Computed values

Within MACE-MPA-0 (machine-learned potential), InSc₂AlN₄ in P2/m (remark: without LO-TO splitting) is found to have a top zone-centre optical mode of 612 cm-1. BiAgSrBa in F4̄3m (+2% biaxial strain parallel to (111)) was studied in GGA-PBEsol, where its atomic volume equals 34.2 Å³ per atom. Within PET-OMat-S (machine-learned potential), CdSr₂GeN in P2₁/m (with the lattice vectors of Sr₂ZnGeN) is found to have a bulk modulus K of 58 GPa. CuBS2 in I-42d (+3% biaxial strain in the (110) plane) was studied in GW (G0W0 from HSE06), where its calculated direct gap Eg,dir equals 2.912 eV. Experimentally, unstrained CuBS2 (I-42d) has a band gap of 3.61 eV (powder, UV-Vis diffuse reflectance). CmTeCl in P4/nmm was studied in r2SCAN+rVV10, where its mh* (ab plane) equals 0.25 m0 and its hole effective mass along c equals 3.9 m0. LaAl4 in I4/mmm was studied in r²SCAN, where its thermal pressure coefficient along the a axis at 300 K equals 3.1 MPa/K, its b-axis thermal pressure coefficient at 300 K equals 3.1 MPa/K and its thermal pressure coefficient along the c axis at 300 K equals 2.5 MPa/K. Within r²SCAN, Na4SnO3 in Cc (remark: signs depend on the cell's orientation) is found to have a piezoelectric strain tensor component d11 of -4.0 pC/N, a piezoelectric strain tensor component d12 of 3.1 pC/N, a piezoelectric strain tensor component d13 of -2.9 pC/N, a piezoelectric strain tensor component d15 of 7.8 pC/N, a piezoelectric strain tensor component d24 of 5.9 pC/N and a piezoelectric strain tensor component d26 of 1.3 pC/N. CuSbSe in Pnma was studied in mBEEF, where its calculated HOMO-LUMO gap equals 0.049 eV. Within r2SCAN+rVV10, NH4NbO(C2O4)2·4H2O in P21/m is found to have an energy above the convex hull of 43 meV atom⁻¹, a cohesive energy of 4.70 eV/atom and a theoretical density of 2.27 g/cm^3. Within GGA-PBEsol, Na at the Fe position (Na_Fe) in Ga₃Fe in P4₂/mnm (1 out of 8) (remark: doubtful) is found to have a substitution energy E_sub of 4.08 eV. O at the P position (O_P) in CdGeAsP in Cc (optimal growth conditions for forming the defect) was studied in r2SCAN with HSE06 band edges, where its formation energy at the VBM for charge state +1 equals 1.60 eV, its formation energy at the VBM for charge state 0 equals 2.12 eV and its formation energy at the VBM for charge state -1 equals 2.67 eV. Within HSEsol+SOC, LaRu in Pm-3m is found to have a calculated energy gap of 0.00 eV. Within r2SCAN + SOC, HgGeSe in C2/m (remark: The undoped crystal's own electrons and holes change the coefficient by 10 μV/K or more up to 10²⁰ per cm³ at 300 K, up to 10²⁰ at 600 K and up to 10²⁰ at 900 K, and the second set's often at heavier doping and lower temperature too. Those values, of which some even have their sign reversed, hang on the overlap, and on giving electrons and holes the same relaxation time. r2SCAN can close a real gap. HSE06 gives these bands no gap) is found to have an electrical conductivity per relaxation time σ/τ of the undoped material in its most conductive direction at 300 K of 120 ×10¹⁸ per Ω m s, an electrical conductivity per relaxation time σ/τ of the undoped material in its most conductive direction at 600 K of 120 ×10¹⁸ per Ω m s, an electrical conductivity per relaxation time σ/τ of the undoped material in its most conductive direction at 900 K of 130 ×10¹⁸ per Ω m s, an undoped electrical conductivity over relaxation time along the second principal axis at 300 K of 43 ×10¹⁸ per Ω m s, an undoped electrical conductivity over relaxation time along the second principal axis at 600 K of 45 ×10¹⁸ per Ω m s and an undoped electrical conductivity over relaxation time along the second principal axis at 900 K of 48 ×10¹⁸ per Ω m s. Within r2SCAN with HSE06 band edges, YRbO₂ in R3̄m (remark: only lower bounds) is found to have a p-type limit of EF − EV of 0.46 eV and an n-type pinning energy below the conduction band minimum of 1.24 eV. MnPd2Cu5 in Pbam was studied in r2SCAN, with independent particles, where its optical constant k of the film at 193 nm equals 1.67 and its optical constant n of the film at a wavelength of 193 nm equals 1.12. A (110) slab of Ni₃Ta₂S₈ in Pbam (terminated by Ni over S, S and Ta, from the bulk band edges) was studied in HSE, where its valence band maximum below the vacuum level equals 6.07 eV.